DFT results

vdW-DF2 predicts that Mg2Nb3O8 in C2/m (remark: doubtful: it includes the strain energy of another functional's geometry) has a ΔH_f of -2.89 eV per atom. r2SCAN meta-GGA predicts that K2BiCu3F12 in R-3m has a magnetisation μ_0M of 0.18 T and a Fermi-level spin polarization of -100 %. r2SCAN meta-GGA gives AlGaY in C2/m, monoclinic an imaginary part of the interband dielectric function at 0.5 eV of 51, an imaginary part of the interband dielectric function at 0.75 eV of 38, an imaginary part of the interband dielectric function at 1 eV of 28, an imaginary part of the interband dielectric function at 1.25 eV of 25, an imaginary part of the interband dielectric function at 1.5 eV of 24 and an imaginary part of the interband dielectric function at 2 eV of 19. r2SCAN meta-GGA gives Pd4TiZr2Sb4 in I-42m, tetragonal an electron effective mass of 0.86 m0. WC predicts that CuRu2Ti3 in P4/mmm, tetragonal has an average DOS within approximately ±0.2 eV of the Fermi level of 0.720 states/eV per atom. r2SCAN meta-GGA predicts that NiTe2 in Pa-3, cubic has a shear modulus μ of 45.2 GPa, a Young modulus of 104 GPa, a Poisson ratio (ν) of 0.15, a density of 7.70 g/cm3, a hydrostatic bulk modulus of 50.1 GPa and a universal anisotropy index A^U of 0.00. Experiment gives NiTe2 (CdI2 type, P-3m1) a density of 7.52 g/cm³ (X-ray density, second preparation, X-ray powder diffraction). Experiment gives NiTe2 (P-3m1) a bulk modulus of 53.3 GPa (synchrotron powder XRD at room temperature). HSE06 hybrid DFT predicts that Fr2YCuCl6 in Fm-3m has a calculated band gap of 4.45 eV. Stillinger-Weber (force field) gives ZnCd3Te4 in I-42m, tetragonal a lowest zone-center optical phonon frequency (negative if imaginary) of 77.08 cm⁻¹. r2SCAN+rVV10 gives the Fd-3m Bi2Ru2O7(111)/P6/mmm LaGa2(0001) interface a W_sep of 4.32 J m-2 and a shortest nearest-neighbour distance across the interface of 1.97 Å. SCAN predicts that Cd2Hg3Te5 in I-4m2 has a calculated band gap of 0.00 eV. r2SCAN+rVV10 predicts that alpha-SnO has an energy cost of exfoliation per unit area (ΔE_exf) of 30.5 meV/Å^2. r2SCAN+U+rVV10 predicts that VAg2TlCl6 in P1, triclinic has a V/N of 24.5 Å³ per atom. r2SCAN meta-GGA gives GaP3O9 in Cc, monoclinic (remark: signs depend on the cell's orientation) a second-order nonlinear coefficient d32 of -0.58 pm/V, a second-order nonlinear coefficient d33 of 0.35 pm/V, a second-order nonlinear coefficient d11 of -0.21 pm/V, a second-order nonlinear coefficient d13 of 0.14 pm/V, a second-order nonlinear coefficient d31 of 0.12 pm/V and a second-order nonlinear coefficient d12 of -0.10 pm/V. r2SCAN+rVV10 predicts that Ca3Te2Se in Immm (at 600 K) has a frequency at which the normalised accumulated lattice thermal conductivity for 100 nm crystallites reaches 50% of 64 cm⁻¹ and a frequency at which the normalised accumulated lattice thermal conductivity for 100 nm crystallites reaches 90% of 103 cm⁻¹. r2SCAN meta-GGA predicts that Mn2CoZnN in P4/mmm has a shear modulus μ of 88.3 GPa, a Young modulus of 224 GPa, a Poisson ratio (ν) of 0.27, a density of 7.08 g/cm3, a hydrostatic bulk modulus of 161 GPa and a universal anisotropy index A^U of 0.14. r2SCAN meta-GGA predicts that half-Heusler BiNiZr has a V/N of 20.2 Å³ per atom. GGA-PBEsol gives PbMn3 in Fm-3m, cubic (in the Mn3Ge lattice) (remark: doubtful) a net magnetization of 0.30 μB/atom. HSE06 hybrid DFT predicts that interstitial hydrogen in columbite-type Nb2MgO6 has a free-to-bound emission linewidth at room temperature (hole capture in charge state 0) of 0.73 eV. GGA-PBEsol predicts that Pt2Mo3Fe3 in R32, rhombohedral has an incompressibility of 228 GPa. r2SCAN meta-GGA gives TlPt4Ca in F-43m, cubic an imaginary part of the interband dielectric function at 0.5 eV of 46, an imaginary part of the interband dielectric function at 0.75 eV of 79, an imaginary part of the interband dielectric function at 1 eV of 24, an imaginary part of the interband dielectric function at 1.25 eV of 19, an imaginary part of the interband dielectric function at 1.5 eV of 27 and an imaginary part of the interband dielectric function at 2 eV of 31. r2SCAN, with independent particles predicts that Pd2GdO4 in I4_1/a, tetragonal has an imaginary part of the film's refractive index at 193 nm of 1.06, a real part of the film's complex refractive index at 193 nm of 1.92 and a thickness for OD 3 at 193 nm of 100 nm. SevenNet-l3i5 (machine-learned potential) gives SrAl2Ge2O8 in P-3 an incompressibility of 81 GPa. r2SCAN meta-GGA gives SnBaF6 in R-3m, rhombohedral a distance between the nearest tin and fluorine atoms of 1.97 Å and a distance between the nearest barium and fluorine atoms of 2.79 Å. r2SCAN meta-GGA gives Sn7Ag2Ca6 in C2/m, monoclinic (remark: metallic, and in good metals electrons carry most of the heat) a bulk/shear modulus ratio of 1.79, a longitudinal sound velocity v_L of 3.99 km s⁻¹, a transverse speed of sound of 2.26 km s⁻¹, an average sound velocity of 2.51 km s⁻¹, a Θ_D of 246 K and a κ_L,min of 0.51 W m⁻¹ K⁻¹. r2SCAN meta-GGA gives CoInSn3 in C2/m a N_3d(E_F) of Co in states/(eV·Co atom) of 0.60, a N_5s(E_F) of In in states/(eV·In atom) of 0.064, a N_5p(E_F) of In in states/(eV·In atom) of 0.23, a N_5s(E_F) of Sn in states/(eV·Sn atom) of 0.051 and a N_5p(E_F) of Sn in states/(eV·Sn atom) of 0.30. r2SCAN+rVV10 shifted to the HSE06 gap predicts that C22H22CoN8O6S2 in P-1 has a long-wavelength refractive index of 1.68, an optical permittivity ε_opt of 2.84, a n at 589 nm of 1.71, a long-wavelength refractive-index anisotropy of 0.107, a Δn at 589 nm of 0.121 and an Abbe number (ν_d) of 35. r2SCAN+rVV10 predicts that CaSr2Te3 in Immm, orthorhombic has a specific heat c_v at 298 K of 0.244 kJ/(kg K). r2SCAN+U gives NiSbO2 in C222_1, orthorhombic a DOS effective mass m_d* of the conduction band of 0.35 m0, a N_C (300 K) of 5.2e+18 per cm³, an energy separation to the next conduction band of the same spin of 1.50 eV, a hole effective mass m_p* of 1.0 m0, a hole density-of-states effective mass of 3.4 m0 and an effective density of states at the valence band edge at room temperature of 1.6e+20 per cm³. r2SCAN meta-GGA gives SnIr2Si2 in I4/mmm, tetragonal a principal EFG component V_zz at the Sn site of 8.22 ×10²¹ V/m², a quadrupole asymmetry parameter for tin of 0.00, a principal EFG component V_zz at the Si site of -2.03 ×10²¹ V/m² and a quadrupole asymmetry parameter for silicon of 0.00. r2SCAN+rVV10 shifted to the HSE06 gap predicts that C18H16FNO in P21 has a refractive index at 589 nm for light polarized along b of 1.73, a refractive index nearly perpendicular to (100) at a wavelength of 589 nm of 1.77 and a n(589 nm) at 4° from c of 2.02. r2SCAN meta-GGA predicts that Sn4Au3Ba in P4/mmm, tetragonal has an incompressibility of 69 GPa. r2SCAN meta-GGA predicts that Rh3NdC in Pm-3m, cubic has a bulk resistivity at room temperature of 23.0 μΩ·cm.